formula; space group; case; lab value; method; remark; result
trigonal In3PAsSb; P3m1; -; -; PET-OMAD-S (machine-learned potential); -; bulk modulus K 52 GPa
rhombohedral NiPt3B; R-3m; -; -; r²SCAN; -; volume 14 Å³/atom
trigonal TaHfS3Se; P3m1; -; -; LDA; -; calculated bandgap 0.0 eV
tetragonal cadmium diarsenide (CdAs2); I4_122; -; electronic permittivity 10 (high-frequency reflectivity), size of the birefringence 0.3 (at 10000 nm, optically positive, infrared dispersion of the refractive indices); r²SCAN and r²SCAN+rVV10; -; "optical dielectric constant 12.5; ionic dielectric constant 5.26; refractive index (RI) 3.53; optical anisotropy Δn 0.322; optical reflectivity at photon energies below Eg 0.312; electronic polarizability 14.1 Å³ per formula unit"
a-O-Zr (33.3 at.% Zr, balance O); -; tellurium substituting for zirconium, site average; -; HSE06; "this method missed its lab check; a learned potential made the glass"; "E_vert(+2→+1) referenced to the valence band maximum 4.44 eV; vertical trap depth below the conduction band edge for q = +2 → +1 0.77 eV; E_vert(+1→+2) referenced to the valence band maximum 0.91 eV; vertical trap depth below the conduction band edge for q = +1 → +2 4.30 eV; E_vert(+1→0) referenced to the valence band maximum 3.04 eV; vertical trap depth below the conduction band edge for q = +1 → 0 2.17 eV"
rhombohedral bismuth ferrite; -; -1.5% uniaxial deformation along [0001]; -; HSE06; -; lowest optical-branch frequency at the BZ center (negative for an imaginary mode) 78.89 cm^-1
monoclinic Zn4Sn2TeSe5; C2/m; -; -; r²SCAN; -; DOS within ~0.4 eV of EF 0.126 states/eV per atom
rhombohedral K4NdEr3Se8; R-3m; -; -; r²SCAN+rVV10; -; "nearest-neighbour Er–Se distance 2.85 angstrom; nearest-neighbour Nd–Se distance 2.94 angstrom; nearest-neighbour K–Se distance 3.21 angstrom"
monoclinic MgInVO4; C2/m; -; -; r²SCAN+U; -; ⟨μ_spin(V)⟩ including induced moments 2 μB
tetragonal Sc3Ag4; I4/mmm; -; -; r²SCAN; -; volume 19 Å³/atom
tetragonal Sc2VGaN; P4/mmm; -; -; r²SCAN; -; "electron occupation of the 4p subshell per gallium atom 2.8; occupied Ga 4p band center relative to the Fermi level -2.04 eV; electron occupation of the 2p subshell per nitrogen atom 4.2; occupied N 2p band center relative to the Fermi level -4.69 eV"
rhombohedral W2Nb3C5; R-3m; -; -; r²SCAN; -; volume 11 Å³/atom
monoclinic K2ZrTiO6; Cm; -; -; DD-r²SCANH; -; calculated Eg^dir 5.106 eV
(1 1 0)-oriented monoclinic ordered FrBr0.4I0.6 surface; C2/m; 20.3 Å thin film; -; PET-MAD-S 1.6+D3(BJ) (machine-learned potential); -; γ_surf 0.2 J m⁻²
zircon-type yttrium orthovanadate; -; chromium substituting for vanadium, 1 of 8 replaced; -; DSH; -; "calculated HOMO-LUMO gap 4.745 eV; total magnetization of the cell 1 μB; maximum spin magnetic moment on a single atom 1.005 μB"
Cs2Ca2PAs; P4mm; -; -; LAK; -; effective mass of electrons 0.57 m₀
monoclinic ZnV2Te4; C2/m; -; -; HSE12; -; "DOS within ~0.2 eV of EF 0.098 states/eV per atom; spin polarization around the Fermi energy 53.03 %; maximum spin magnetic moment on a single atom 2.285 μB"
orthorhombic BaIn2Sb4; Pnma; -; density 6.327 g/cm³ (orthorhombic, calculated from lattice parameters); r²SCAN+rVV10; -; "energy above hull (E_hull) 1 meV atom⁻¹; cohesive energy per atom 3.17 eV atom⁻¹; mass density 6.22 g/cm³; formation energy per atom including spin-orbit coupling -0.502 eV atom⁻¹"
Zr7P4; C2/m; (100) surface, ending in Zr over Zr and ZrP; -; r²SCAN; -; displacement of surface zirconium atoms away from the middle of the slab -0.04 angstrom
rhombohedral Mg2ScTaO6; R3; -; -; r²SCAN; signs depend on the cell's orientation; "piezoelectric stress constant (e11) -0.12 C/m²; piezoelectric stress constant (e14) 0.17 C/m²; piezoelectric stress constant (e15) 0.83 C/m²; piezoelectric stress constant (e22) 0.39 C/m²; piezoelectric stress constant (e31) -0.28 C/m²; piezoelectric stress constant (e33) 0.32 C/m²"
trigonal Al2Mo4O9; P-3c1; -; -; r²SCAN+U; -; "mass density 6.00 g/cm³; energy above the convex hull of competing phases 32 meV atom⁻¹"
barytocalcite barium calcium carbonate; -; -; -; r²SCAN; -; net magnetic moment μ 0.0 μ_B/atom
rhombohedral In2Ga2Al3N7; R3m; -; -; PBEsol; -; bulk modulus K 173 GPa
rhombohedral Mn2FeMoO6; R3; chlorine substituting for oxygen (site 1 of 2), 1 of 24 replaced; -; PBEsol; doubtful; substitution energy 3.1 eV